Measured properties

Task: give the experimental result for AgCuSe (Cu2Sb type, P4/nmm, Z = 2).
Answer: unit-cell volume 104.7 Å³, or 17.45 Å³ per atom

Q: What unit-cell volume has been measured for LiAl (B32 (NaTl type), Fd-3m, Z = 8)?
A: 257.3 Å³, or 16.08 Å³ per atom.

Q: What unit-cell volume has been measured for NpSb (Fm-3m, Z = 4, diffraction)?
A: 244.6 Å³, or 30.58 Å³ per atom.

Q: What unit-cell volume has been measured for LiInCr4O8 (cubic breathing pyrochlore spinel, F-43m, 56 atoms per cell)?
A: 597.1 Å³, or 10.66 Å³ per atom.

Task: give the experimental result for Zr2CuS4 (Fd-3m, 56 atoms per cell).
Answer: unit-cell volume 1118 Å³, or 19.96 Å³ per atom

Q: What unit-cell volume has been measured for Nb3Cl8 (P-3m1, Z = 2, 300 K, synchrotron powder XRD)?
A: 483.9 Å³, or 22.00 Å³ per atom.

Q: What unit-cell volume has been measured for Tb (P63/mmc, 2 atoms per cell, diffraction)?
A: 64.26 Å³, or 32.13 Å³ per atom.

Task: give the experimental result for La2C3 (I-43d, Z = 8, 300 K, time-of-flight neutron powder diffraction).
Answer: unit-cell volume 683.8 Å³, or 17.09 Å³ per atom

Q: What unit-cell volume has been measured for La(HO)3 (P63/m, 14 atoms per cell, powder XRD)?
A: 143.1 Å³, or 10.22 Å³ per atom.

Task: give the experimental result for Ba2NiReO6 (Fm-3m, Z = 4).
Answer: unit-cell volume 522.2 Å³, or 13.06 Å³ per atom

Q: What unit-cell volume has been measured for CaAl2Si6H10O21 (P21, 80 atoms per cell, diffraction)?
A: 909.1 Å³, or 11.36 Å³ per atom.

Task: give the experimental result for K2Gd2Sb2Se9 (C2/m, 120 atoms per cell, diffraction).
Answer: unit-cell volume 3381 Å³, or 28.18 Å³ per atom

Q: What unit-cell volume has been measured for CaAl2Si3H6O13 (Cc, Z = 4, 293 K, diffraction)?
A: 1146 Å³, or 11.46 Å³ per atom.

Q: What unit-cell volume has been measured for SrTe (rock-salt (B1), Fm-3m, 8 atoms per cell)?
A: 295.3 Å³, or 36.91 Å³ per atom.

Task: give the experimental result for ZrOS (P213, Z = 4).
Answer: unit-cell volume 184.8 Å³, or 15.40 Å³ per atom

Task: give the experimental result for Cs2TlMoF6 (Fm-3m, Z = 4, powder, X-ray diffraction).
Answer: unit-cell volume 827.9 Å³, or 20.70 Å³ per atom

Q: What unit-cell volume has been measured for Cr2B (Fe2B type, I4/mcm, Z = 4)?
A: 115.6 Å³, or 9.64 Å³ per atom.

Q: What unit-cell volume has been measured for EuBPd3 (Pm-3m, Z = 1, diffraction)?
A: 73.88 Å³, or 14.78 Å³ per atom.

Q: What unit-cell volume has been measured for Li2Cd3Se4O12 (P-1, Z = 2, 298 K, diffraction)?
A: 616.5 Å³, or 14.68 Å³ per atom.

Task: give the experimental result for CuSnF6 (P-1, 8 atoms per cell, diffraction).
Answer: unit-cell volume 107.5 Å³, or 13.44 Å³ per atom

Task: give the experimental result for SiO2 (keatite, P41212, Z = 12).
Answer: unit-cell volume 478.6 Å³, or 13.29 Å³ per atom

Task: give the experimental result for FeH12C2N2Cl4 (Pccn, Z = 4, 105 K, diffraction).
Answer: unit-cell volume 975.5 Å³, or 11.61 Å³ per atom

Q: What unit-cell volume has been measured for Al2P3H12N3O12 (C2/c, 128 atoms per cell, 293 K, diffraction)?
A: 1122 Å³, or 8.77 Å³ per atom.

Task: give the experimental result for Ni21Sb2B6 (Cr23C6 type (tau), Fm-3m, 116 atoms per cell).
Answer: unit-cell volume 1190 Å³, or 10.26 Å³ per atom

Q: What unit-cell volume has been measured for V (bcc, Im-3m, 2 atoms per cell, calcium-reduced metal)?
A: 27.76 Å³, or 13.88 Å³ per atom.

Q: What unit-cell volume has been measured for Ba14In4Cu2N7 (P2/m, 54 atoms per cell, 293 K, diffraction)?
A: 1580 Å³, or 29.25 Å³ per atom.

Q: What unit-cell volume has been measured for CeRhIn5 (tetragonal HoCoGa5 type, P4/mmm, Z = 1, single crystal, powder x-ray diffraction)?
A: 163.2 Å³, or 23.32 Å³ per atom.

Q: What unit-cell volume has been measured for BaFe2Se2O (orthorhombic, beta-BaFe2S3 type, Pmmn, Z = 2, 300 K, Pmmn setting, powder XRD)?
A: 275.1 Å³, or 22.92 Å³ per atom.

Task: give the experimental result for MgFe2O4 (spinel, Fd-3m, Z = 8, polycrystal, quenched from 900 C).
Answer: unit-cell volume 586.8 Å³, or 10.48 Å³ per atom

Q: What unit-cell volume has been measured for InTe (I4/mcm, Z = 8, single crystal, 300 K, single-crystal X-ray diffraction)?
A: 508.5 Å³, or 31.78 Å³ per atom.

Task: give the experimental result for Sb2Se2S (Pnma, Z = 4, 300 K, powder XRD).
Answer: unit-cell volume 530.6 Å³, or 26.53 Å³ per atom

Task: give the experimental result for CoAs (Pnma, 8 atoms per cell, powder X-ray diffraction).
Answer: unit-cell volume 108.1 Å³, or 13.51 Å³ per atom